Calculations on NpOsSi in #62 with DFT (r2SCAN) yield a ρλ along the worst axis of 98.1 ×10⁻¹⁶ Ω m².
With DFT (r2SCAN), we obtain for Sr2In3Ge in #8 an elastic constant C46 of -3.7 GPa.
Calculations on Hf3ZrC2Sb2 in #156 with DFT (r2SCAN) yield a shortest Hf–C distance of 2.29 Å, a shortest Zr–C distance of 2.35 Å and a shortest Hf–Sb distance of 2.98 Å.
With r²SCAN shifted to the HSE06 gap, we obtain for BaCuPaS4 in #11 a n(0) of 2.92, an optical dielectric constant of 8.54, a refractive index at a wavelength of 589 nm of 3.16, a Δn (long-wavelength limit) of 0.344, an optical anisotropy Δn (589 nm) of 0.558 and an energy at which direct absorption first reaches 1 per micrometre of 1.60 eV.
With DFT (r2SCAN), we obtain for zircon-type EuCrO4 (at 300 K) a cubic-to-harmonic force ratio in percent at classical thermal displacements of 16, a four-phonon scattering as a percentage of all scattering of heat-carrying phonons of 9 and a percentage of κ_lat carried by phonon coherences of 3.
Calculations on the RhO2(100) surface in #136 (terminated by O over Rh) with DFT (r2SCAN) yield a specific surface energy of 1.86 J/m2.
Calculations on V4O7F5 in #1 with r²SCAN+U yield a formation energy per atom of -2.56 eV per atom.
With r²SCAN+rVV10, we obtain for Sr4RhBr3 in #13 an average QTAIM charge of Sr of 1.34 e, an average QTAIM charge of Rh of -2.55 e and an average QTAIM charge of Br of -0.93 e.
With DFT (r2SCAN), we obtain for PbFeIO6 in P312 a Fe spin moment magnitude (with SOC) of 3.91 μB.
Calculations on Ba3InNb2O9 in #164 with DFT (r2SCAN) yield a largest spin magnetic moment in an atom-centered sphere of 0.23 μB.
Calculations on Ca3V2Si3O12 in #2 with r²SCAN+U yield a largest phonon frequency in the Brillouin zone of 999 cm-1, a ⟨ωph⟩ of 446 cm-1, a θD (from mean phonon frequency) of 856 K, a largest phonon band gap of 126 cm-1, a ZPE of 83.0 meV atom⁻¹ and a cv at 298 K of 0.687 J/g·K.
Calculations on the (001) surface of Al2Si4O10(O2) in P-1 (ending in 2 O over O, from the bulk band edges) with r²SCAN+rVV10 yield a surface electron affinity (EA) of 3.64 eV.
Calculations on Na2BiTaO6 in #14 with r²SCAN+rVV10 yield a formation energy per atom of -2.11 eV per atom.
With DFT (r2SCAN), we obtain for Li2GeF6 in #150 an rms vibrational amplitude of lithium along a single axis at T = 298 K of 0.131 Å, an rms vibrational amplitude of germanium along a single axis at T = 298 K of 0.084 Å and an rms vibrational amplitude of fluorine along a single axis at T = 298 K of 0.109 Å.
With hybrid DFT (HSE06), we obtain for Cs2SrPbBr6 in P4/mmm a calculated smallest direct gap of 2.87 eV, a calculated Eg^SOC of 1.87 eV and a calculated smallest direct gap including spin–orbit coupling (SOC) of 1.87 eV.
Calculations on tetragonal MgSiAs2 (001) on tetragonal InGaP2 (001) [zincblende (100)], coincidence cell 3 with r²SCAN+rVV10 with dielectric-dependent hybrid r²SCAN band edges (remark: not checked against measurements) yield a ΔEv (MgSiAs2 relative to InGaP2) of 0.03 eV and a ΔEc (MgSiAs2 relative to InGaP2) of 0.11 eV.
Experimentally, unstrained BeS (F-43m) has a band gap of 5.5 eV. With M06-SX, we obtain for zinc-blende BeS in #216 (-1% uniaxial strain along [001]) a calculated band-gap energy of 4.06 eV.
Calculations on Tl4HgPu3O12 in #12 with r²SCAN+U yield an energy above hull (E_hull) of 199 meV atom⁻¹ and a calculated density of 9.81 g/cm³.
Calculations on electrons in Rb6AlSb3 in P21/m with HSE06+SOC yield a peak thermoelectric power factor per relaxation time at room temperature for a thermopower magnitude of 100 μV/K or more of 1.9 ×10¹⁰ W/(m K² s) and a peak thermoelectric power factor per relaxation time at 600 K for a thermopower magnitude of 100 μV/K or more of 6.0 ×10¹⁰ W/(m K² s).
Calculations on Na2GaAlO4 in #82 with MACE-MPA-0 (machine-learned potential) yield a minimum optical phonon frequency ω_min at the Γ point (imaginary modes negative) of 137.0 cm-1.
With DFT (r2SCAN), we obtain for Cs3Fe2S4 in #62 a MFA critical temperature Tc of 959 K, a Weiss constant θ of -365 K, a magnon bandwidth W of 127 meV and a maximum spin-wave velocity of 35 km/s.
Calculations on Cs3CuHg2F9 in C2/m with DFT (r2SCAN) yield a total magnetic moment per atom of 0.00 μB/atom.
Calculations on ZnHg3S2Se2 in #42 with PET-OMat-S (machine-learned potential) yield a minimum optical phonon frequency ω_min at the Γ point (imaginary modes negative) of 26.14 cm-1.
With r²SCAN+U, we obtain for RbInUBr6 in #163 an effective DOS Nv (T = 300 K) of 1.5e+20 cm⁻³, an energy separation to the next valence band of the same spin of 0.00 eV and a depth of the opposite-spin valence-band top below the VBM of 0.22 eV.
Calculations on Cu migration by the interstitial mechanism in TiO2 (rutile, charge +2, unpaired electrons: 1) with hybrid DFT (HSE06) (remark: this method missed its lab check) yield a migration barrier along [0 0 1] of 0.31 eV.
Calculations on HoTl3 in #221 with DFT (r2SCAN) yield a mean Bader atomic volume of holmium of 18.8 Å³ and a mean Bader atomic volume of thallium of 28.5 Å³.
With DFT (r2SCAN), we obtain for the BaSiN2(010) surface in #64 (terminated by Ba over 2 N) (remark: The ionisation energy lies outside the usual range, so it may be wrong) a vertical relaxation of surface barium (negative towards the centre of the slab) of -0.07 Å.
When Cd0.5Ca0.5O (alloy, Fm-3m) is measured, the optical gap is 2.83 eV. Calculations on CaCdO2 in #123 with hybrid DFT (HSE06) yield a calculated smallest direct gap of 2.78 eV and a calculated Eg^SOC of 1.78 eV.
Calculations on KHIF in Cm with r²SCAN+rVV10 yield a conduction-band effective mass of 0.36 mₑ.
With DFT (r2SCAN), we obtain for Ti2NbAuN in #123 a plasma frequency ωp of 2.38 eV, an RMS Fermi velocity of 2.62 ×10⁵ m/s, a λ × ρ0 of 24.5 ×10⁻¹⁶ Ω m², a lowest plasma frequency ωp of 2.21 eV, a largest principal plasma frequency of 2.70 eV and a ρλ along the most favorable axis of 19.9 ×10⁻¹⁶ Ω m².
Calculations on CuMgCoF6 in #15 with r²SCAN+U yield an effective DOS Nv (T = 300 K) of 5.9e+20 cm⁻³, an energy separation to the next valence band of the same spin of 0.00 eV and a depth of the opposite-spin valence-band top below the VBM of 0.27 eV.
Calculations on Cr2SiO4 in #70 with DFT (LDA) (remark: it relaxed far from the starting structure; in its own antiferromagnetic order) yield a total magnetic moment per atom of 0.00 μB/atom.